Simulation summary

[r2SCAN] SrZn5 in P6/mmm: net moment = 0.00 μB/atom
[r2SCAN] Ba1 O6 Pa2 in P-62m: calculated band gap = 1.54 eV
[r2SCAN] Gd4 Pb1 Se3 in I4/mmm: density = 8.35 g/cm³, energy above competing phases = 1 meV/atom, cohesive energy = 5.01 eV/atom, states at Fermi level = 0.40 per eV per atom
[PBEsol] TiNiB in Cmcm, compare: mixture: volume in PBEsol = 10.24 Å³ per atom, formation energy in PBEsol = -0.732 eV per atom
[r2SCAN+rVV10] CuGa3P2S2 in P-4m2: volume = 19.2 Å³/atom
[r2SCAN] H5 Na1 Ta2 W3 in P4/mmm: net moment = 0.00 μB/atom
[r2SCAN+rVV10] Li2MgCl4 in Imma: density = 2.16 g/cm³, energy above competing phases = -1 meV/atom, cohesive energy = 3.64 eV/atom
[PET-OMat-S+D3(BJ) (machine-learned potential)] wurtzite BP in P63mc, at 3 GPa: volume = 11.2 Å³/atom; vs expt.: BP (F-43m) at ambient pressure: volume = 11.68 Å³/atom (diffraction)
[G0W0 with spin-orbit coupling] Ba2 Hf1 S4 in I4/mmm: calculated band gap = 2.05 eV
[PBE] AlB2-type plutonium diboride: density = 12.94 g/cm³, energy above competing phases = 3 meV/atom, cohesive energy = 5.72 eV/atom, states at Fermi level = 1.61 per eV per atom; vs expt.: density = 12.47 g/cm³ (hexagonal)
[r2SCAN] Sr2Sb2O2Se3 in C2/m: net moment = 0.00 μB/atom
[r2SCAN+rVV10] H1 I2 Rb1 in C2/m: net moment = 0.00 μB/atom
[r2SCAN+rVV10] Pt1 Se3 Sr4 in Pm-3m: lowest optical vibration = 48 cm⁻¹, highest vibration at Γ, with the longitudinal shift = 197 cm⁻¹
[PBEsol with the coupling to phonons] hafnium diantimonide (HfSb2) in I4/mcm: Sommerfeld coefficient γ = 1.45 mJ/(mol K²)
[a calculation of masses (PBEsol's bands fitted to HSE06's, with spin-orbit coupling)] ZrCl2 in P63/mmc: assured complexity factor of the holes in HSE06 = 3.6, assured density-of-states mass of the holes in HSE06 = 1.50 mₑ
[HSE06@PBE] diberyllium carbide (Be2C) in Fm-3m, biaxially strained by +1.6% in the (001) plane: calculated band gap = 1.64 eV
[HSE06] Dy4 Nd2 O9 in Cm (remark: 4f levels left out): calculated least direct gap = 5.42 eV
[r2SCAN] CsLaCdTe3 in Cmcm: density = 5.18 g/cm³, energy above competing phases = -21 meV/atom, cohesive energy = 3.47 eV/atom; vs expt.: density = 5.404 g/cm³ (orthorhombic, calculated from X-ray cell)
[r2SCAN+U fit to orders, Monte Carlo] Cl4 Li2 V1 in Imma: Néel temperature by the fit to orders = 9 K
[r2SCAN] LaBi2S4Br in C2/m: electronic permittivity = 8.75
[r2SCAN] BaLa2Al2Ge2 in Imm2: energy of formation = -0.69 eV/atom
[HSE06] LiLaS2 in Cmmm: net moment = 0.00 μB/atom
[rev-vdW-DF2] Fe1 Nb1 S4 in Pm: energy of formation = -0.85 eV/atom
[PBEsol] Ag1 Cu1 Ru1 Ti1 in I-4m2: mean Fermi velocity = 3.020 10⁵ m/s, shear modulus (Hill average) = 59.57 GPa, Young's modulus (Hill average) = 161.5 GPa, elastic constant C11 = 238.9 GPa, elastic constant C12 = 215.8 GPa, elastic constant C13 = 130.2 GPa
[r2SCAN] InOF in Fddd: density = 6.57 g/cm³, energy above competing phases = -24 meV/atom, cohesive energy = 4.34 eV/atom; vs expt.: density = 6.6 g/cm³
[PET-MAD-S 1.6+D3(BJ) (machine-learned potential)] α-aluminum trifluoride in R-3c: lowest optical phonon at the zone centre (negative if imaginary) = 138.4 cm⁻¹, mean lattice thermal conductivity at 300 K = 20.41 W/(m K), lattice thermal conductivity across the c axis at 300 K = 17.48 W/(m K), lattice thermal conductivity along the c axis at 300 K = 26.25 W/(m K), mean lattice thermal conductivity at 300 K with a single isotope of each element = 20.41 W/(m K); vs expt.: AlF3 (phase not stated): thermal conductivity = 0.31 W/(m K) (cross-plane, 0.194-0.544 um film on sapphire)
[r2SCAN+U] barium ferromolybdate (Ba2FeMoO6) in P4/mmm: density = 6.57 g/cm³
[harmonic phonons (PBEsol, with r2SCAN's Born charges)] In2 Rb2 Tl1 in I4/mmm: lowest optical phonon at Γ (negative if imaginary) by PBEsol = 11 cm⁻¹, highest phonon at Γ without the LO shift by PBEsol = 198 cm⁻¹, lowest phonon among the waves that double the cell (negative if imaginary) by PBEsol = 6 cm⁻¹, most imaginary phonon (negative, or 0 if there is none) by PBEsol = 0 cm⁻¹, top of the phonon spectrum by PBEsol = 198 cm⁻¹, mean phonon frequency by PBEsol = 68 cm⁻¹
[r2SCAN] B4SeS3 in P-3m1: density = 2.94 g/cm³, energy above competing phases = 18 meV/atom, cohesive energy = 4.92 eV/atom
[PBE] F2 Hf1 O2 Zn1 in Cm: volume = 11.3 Å³/atom
[HSE06+D3] As1 Be2 I1 in P-3m1: calculated band gap = 0.71 eV
[PBEsol] germanium(II) sulfide (GeS) in P-6m2: resistivity times mean free path, ρλ (in the basal plane) = 18.62 10⁻¹⁶ Ω m², resistivity times mean free path, ρλ (along c) = 12.86 10⁻¹⁶ Ω m²